Computed values

## CaIrO₃ (calcium iridate) in Cmcm, no. 63
r²SCAN, harmonic results
vibrational entropy at 298 K by r2SCAN: 92.5 J/(mol K)
highest phonon at Γ without the LO shift by r2SCAN: 650 cm⁻¹
most imaginary phonon (negative, or 0 if there is none) by r2SCAN: 0 cm⁻¹
lowest optical phonon at Γ (negative if imaginary) by r2SCAN: 89 cm⁻¹
mean phonon frequency by r2SCAN: 353 cm⁻¹
zero-point energy by r2SCAN: 65.6 meV per atom
measured: highest zone-centre phonon 712 cm⁻¹ (powder, Raman spectroscopy)

## chromium titanium nitride CrTiN₂ in I4₁/amd, no. 141
r²SCAN, harmonic results
vibrational entropy at 298 K by r2SCAN: 60.4 J/(mol K)
highest phonon at Γ without the LO shift by r2SCAN: 591 cm⁻¹
most imaginary phonon (negative, or 0 if there is none) by r2SCAN: 0 cm⁻¹
lowest optical phonon at Γ (negative if imaginary) by r2SCAN: 202 cm⁻¹
mean phonon frequency by r2SCAN: 392 cm⁻¹
zero-point energy by r2SCAN: 72.9 meV per atom

## SnHgCu₂Te₃S in Cm, no. 8
r²SCAN, harmonic results
vibrational entropy at 298 K by r2SCAN: 345.6 J/(mol K)
highest phonon at Γ without the LO shift by r2SCAN: 289 cm⁻¹
most imaginary phonon (negative, or 0 if there is none) by r2SCAN: 0 cm⁻¹
lowest optical phonon at Γ (negative if imaginary) by r2SCAN: 35 cm⁻¹
mean phonon frequency by r2SCAN: 123 cm⁻¹
zero-point energy by r2SCAN: 22.9 meV per atom

## Co-Ni-Be compound CoNi₄Be₈ in P2/m, no. 10
r²SCAN, harmonic results
vibrational entropy at 298 K by r2SCAN: 213 J/(mol K)
highest phonon at Γ without the LO shift by r2SCAN: 603 cm⁻¹
most imaginary phonon (negative, or 0 if there is none) by r2SCAN: 0 cm⁻¹
lowest optical phonon at Γ (negative if imaginary) by r2SCAN: 88 cm⁻¹
mean phonon frequency by r2SCAN: 378 cm⁻¹
zero-point energy by r2SCAN: 70.4 meV per atom

## NbNiSi2 in P4/nmm
r²SCAN, harmonic results
vibrational entropy at 298 K by r2SCAN: 88.0 J/(mol K)
highest phonon at Γ without the LO shift by r2SCAN: 394 cm⁻¹
most imaginary phonon (negative, or 0 if there is none) by r2SCAN: 0 cm⁻¹
lowest optical phonon at Γ (negative if imaginary) by r2SCAN: 154 cm⁻¹
mean phonon frequency by r2SCAN: 269 cm⁻¹
zero-point energy by r2SCAN: 50.0 meV per atom

## Co₂Tb₂GeC in Immm, no. 71
r²SCAN, harmonic results
vibrational entropy at 298 K by r2SCAN: 195.6 J/(mol K)
highest phonon at Γ without the LO shift by r2SCAN: 942 cm⁻¹
most imaginary phonon (negative, or 0 if there is none) by r2SCAN: 0 cm⁻¹
lowest optical phonon at Γ (negative if imaginary) by r2SCAN: 74 cm⁻¹
mean phonon frequency by r2SCAN: 226 cm⁻¹
zero-point energy by r2SCAN: 42.0 meV per atom

## Ba-Pt-Au compound Ba₂PtAu in Amm2, no. 38
r²SCAN, harmonic results
vibrational entropy at 298 K by r2SCAN: 220.4 J/(mol K)
highest phonon at Γ without the LO shift by r2SCAN: 106 cm⁻¹
most imaginary phonon (negative, or 0 if there is none) by r2SCAN: 0 cm⁻¹
lowest optical phonon at Γ (negative if imaginary) by r2SCAN: 46 cm⁻¹
mean phonon frequency by r2SCAN: 66 cm⁻¹
zero-point energy by r2SCAN: 12.4 meV per atom

## Ca3GeN in Pm-3m
r²SCAN, harmonic results
vibrational entropy at 298 K by r2SCAN: 157.0 J/(mol K)
highest phonon at Γ without the LO shift by r2SCAN: 351 cm⁻¹
most imaginary phonon (negative, or 0 if there is none) by r2SCAN: 0 cm⁻¹
lowest optical phonon at Γ (negative if imaginary) by r2SCAN: 118 cm⁻¹
mean phonon frequency by r2SCAN: 198 cm⁻¹
zero-point energy by r2SCAN: 36.7 meV per atom

## MnCo2Al4 in R-3m
r²SCAN, harmonic results
vibrational entropy at 298 K by r2SCAN: 161.7 J/(mol K)
highest phonon at Γ without the LO shift by r2SCAN: 390 cm⁻¹
most imaginary phonon (negative, or 0 if there is none) by r2SCAN: 0 cm⁻¹
lowest optical phonon at Γ (negative if imaginary) by r2SCAN: 148 cm⁻¹
mean phonon frequency by r2SCAN: 258 cm⁻¹
zero-point energy by r2SCAN: 48.0 meV per atom

## calcium zinc fluoride CaZn₂F₆ in P3̄1m, no. 162
r²SCAN, harmonic results
vibrational entropy at 298 K by r2SCAN: 226.8 J/(mol K)
highest phonon at Γ without the LO shift by r2SCAN: 458 cm⁻¹
most imaginary phonon (negative, or 0 if there is none) by r2SCAN: 0 cm⁻¹
lowest optical phonon at Γ (negative if imaginary) by r2SCAN: 104 cm⁻¹
mean phonon frequency by r2SCAN: 252 cm⁻¹
zero-point energy by r2SCAN: 46.9 meV per atom

## Co-Al compound Co₂Al₉ in P2₁/c, no. 14
r²SCAN, harmonic results
vibrational entropy at 298 K by r2SCAN: 255 J/(mol K)
highest phonon at Γ without the LO shift by r2SCAN: 456 cm⁻¹
most imaginary phonon (negative, or 0 if there is none) by r2SCAN: 0 cm⁻¹
lowest optical phonon at Γ (negative if imaginary) by r2SCAN: 95 cm⁻¹
mean phonon frequency by r2SCAN: 254 cm⁻¹
zero-point energy by r2SCAN: 47.3 meV per atom

## Ni3Ge2 in Pnma
r²SCAN, harmonic results
vibrational entropy at 298 K by r2SCAN: 157.0 J/(mol K)
highest phonon at Γ without the LO shift by r2SCAN: 344 cm⁻¹
most imaginary phonon (negative, or 0 if there is none) by r2SCAN: 0 cm⁻¹
lowest optical phonon at Γ (negative if imaginary) by r2SCAN: 61 cm⁻¹
mean phonon frequency by r2SCAN: 181 cm⁻¹
zero-point energy by r2SCAN: 33.7 meV per atom

## bixbyite In2O3 in Ia-3
r²SCAN, harmonic results
vibrational entropy at 298 K by r2SCAN: 102.0 J/(mol K)
highest phonon at Γ without the LO shift by r2SCAN: 620 cm⁻¹
most imaginary phonon (negative, or 0 if there is none) by r2SCAN: 0 cm⁻¹
lowest optical phonon at Γ (negative if imaginary) by r2SCAN: 98 cm⁻¹
mean phonon frequency by r2SCAN: 328 cm⁻¹
zero-point energy by r2SCAN: 60.9 meV per atom
measured: standard entropy 104.2 J/(mol K) (cubic, 298.15 K), highest zone-centre phonon 628 cm⁻¹ (cubic bixbyite, powder, 300 K, Raman scattering)

## potassium thorium fluoride K₇Th₆F₃₁ in R3, no. 146
r²SCAN, harmonic results
vibrational entropy at 298 K by r2SCAN: 1298 J/(mol K)
highest phonon at Γ without the LO shift by r2SCAN: 520 cm⁻¹
most imaginary phonon (negative, or 0 if there is none) by r2SCAN: 0 cm⁻¹
lowest optical phonon at Γ (negative if imaginary) by r2SCAN: 52 cm⁻¹
mean phonon frequency by r2SCAN: 216 cm⁻¹
zero-point energy by r2SCAN: 40.1 meV per atom

## hafnium vanadium silicide HfVSi in P4/nmm, no. 129
r²SCAN, harmonic results
vibrational entropy at 298 K by r2SCAN: 76.2 J/(mol K)
highest phonon at Γ without the LO shift by r2SCAN: 395 cm⁻¹
most imaginary phonon (negative, or 0 if there is none) by r2SCAN: 0 cm⁻¹
lowest optical phonon at Γ (negative if imaginary) by r2SCAN: 116 cm⁻¹
mean phonon frequency by r2SCAN: 245 cm⁻¹
zero-point energy by r2SCAN: 45.6 meV per atom

## manganese nitride Mn₄N₃ in I4/mmm, no. 139
r²SCAN, harmonic results
vibrational entropy at 298 K by r2SCAN: 142.1 J/(mol K)
highest phonon at Γ without the LO shift by r2SCAN: 622 cm⁻¹
most imaginary phonon (negative, or 0 if there is none) by r2SCAN: 0 cm⁻¹
lowest optical phonon at Γ (negative if imaginary) by r2SCAN: 163 cm⁻¹
mean phonon frequency by r2SCAN: 312 cm⁻¹
zero-point energy by r2SCAN: 58.0 meV per atom

## BiInO₃ (bismuth indate) in Pna2₁, no. 33
r²SCAN, harmonic results
vibrational entropy at 298 K by r2SCAN: 126.5 J/(mol K)
highest phonon at Γ without the LO shift by r2SCAN: 595 cm⁻¹
most imaginary phonon (negative, or 0 if there is none) by r2SCAN: 0 cm⁻¹
lowest optical phonon at Γ (negative if imaginary) by r2SCAN: 63 cm⁻¹
mean phonon frequency by r2SCAN: 278 cm⁻¹
zero-point energy by r2SCAN: 51.8 meV per atom

## calcium platinum silicide Ca₂Pt₈Si in Amm2, no. 38
r²SCAN, harmonic results
vibrational entropy at 298 K by r2SCAN: 430 J/(mol K)
highest phonon at Γ without the LO shift by r2SCAN: 485 cm⁻¹
most imaginary phonon (negative, or 0 if there is none) by r2SCAN: 0 cm⁻¹
lowest optical phonon at Γ (negative if imaginary) by r2SCAN: 40 cm⁻¹
mean phonon frequency by r2SCAN: 143 cm⁻¹
zero-point energy by r2SCAN: 26.6 meV per atom

## CaNi2O4 in P2/c
harmonic phonons (r²SCAN, with PBEsol+U's Born charges) results
vibrational entropy at 298 K by r2SCAN: 120.4 J/(mol K)
harmonic heat capacity at 298 K by r2SCAN: 133.0 J/(mol K)
highest phonon at Γ without the LO shift by r2SCAN: 638 cm⁻¹
most imaginary phonon (negative, or 0 if there is none) by r2SCAN: 0 cm⁻¹
lowest optical phonon at Γ (negative if imaginary) by r2SCAN: 131 cm⁻¹
mean phonon frequency by r2SCAN: 365 cm⁻¹

## Ni₃TeO₆ (nickel orthotellurate) in R3, no. 146
harmonic phonons (r²SCAN, with PBEsol+U's Born charges) results
vibrational entropy at 298 K by r2SCAN: 172 J/(mol K)
harmonic heat capacity at 298 K by r2SCAN: 189 J/(mol K)
highest phonon at Γ without the LO shift by r2SCAN: 645 cm⁻¹
most imaginary phonon (negative, or 0 if there is none) by r2SCAN: 0 cm⁻¹
lowest optical phonon at Γ (negative if imaginary) by r2SCAN: 174 cm⁻¹
mean phonon frequency by r2SCAN: 370 cm⁻¹
measured: highest zone-centre phonon 693 cm⁻¹ (single crystal, 4 K, polarized Raman)

## vanadium boride VB₃ in C2/m, no. 12
r²SCAN, harmonic results
vibrational entropy at 298 K by r2SCAN: 34.4 J/(mol K)
highest phonon at Γ without the LO shift by r2SCAN: 903 cm⁻¹
most imaginary phonon (negative, or 0 if there is none) by r2SCAN: 0 cm⁻¹
lowest optical phonon at Γ (negative if imaginary) by r2SCAN: 331 cm⁻¹
mean phonon frequency by r2SCAN: 563 cm⁻¹
zero-point energy by r2SCAN: 104.8 meV per atom

## yttrium gallium nitride YGaN₂ in Pna2₁, no. 33
r²SCAN, harmonic results
vibrational entropy at 298 K by r2SCAN: 80.8 J/(mol K)
highest phonon at Γ without the LO shift by r2SCAN: 670 cm⁻¹
most imaginary phonon (negative, or 0 if there is none) by r2SCAN: 0 cm⁻¹
lowest optical phonon at Γ (negative if imaginary) by r2SCAN: 99 cm⁻¹
mean phonon frequency by r2SCAN: 351 cm⁻¹
zero-point energy by r2SCAN: 65.3 meV per atom

## CsNaSnF6 in Pbcn
r²SCAN, harmonic results
vibrational entropy at 298 K by r2SCAN: 276.3 J/(mol K)
highest phonon at Γ without the LO shift by r2SCAN: 586 cm⁻¹
most imaginary phonon (negative, or 0 if there is none) by r2SCAN: 0 cm⁻¹
lowest optical phonon at Γ (negative if imaginary) by r2SCAN: 28 cm⁻¹
mean phonon frequency by r2SCAN: 239 cm⁻¹
zero-point energy by r2SCAN: 44.5 meV per atom

## zinc titanium nitride ZnTi₆N₄ in Cmcm, no. 63
r²SCAN, harmonic results
vibrational entropy at 298 K by r2SCAN: 190 J/(mol K)
highest phonon at Γ without the LO shift by r2SCAN: 616 cm⁻¹
most imaginary phonon (negative, or 0 if there is none) by r2SCAN: 0 cm⁻¹
lowest optical phonon at Γ (negative if imaginary) by r2SCAN: 85 cm⁻¹
mean phonon frequency by r2SCAN: 358 cm⁻¹
zero-point energy by r2SCAN: 66.5 meV per atom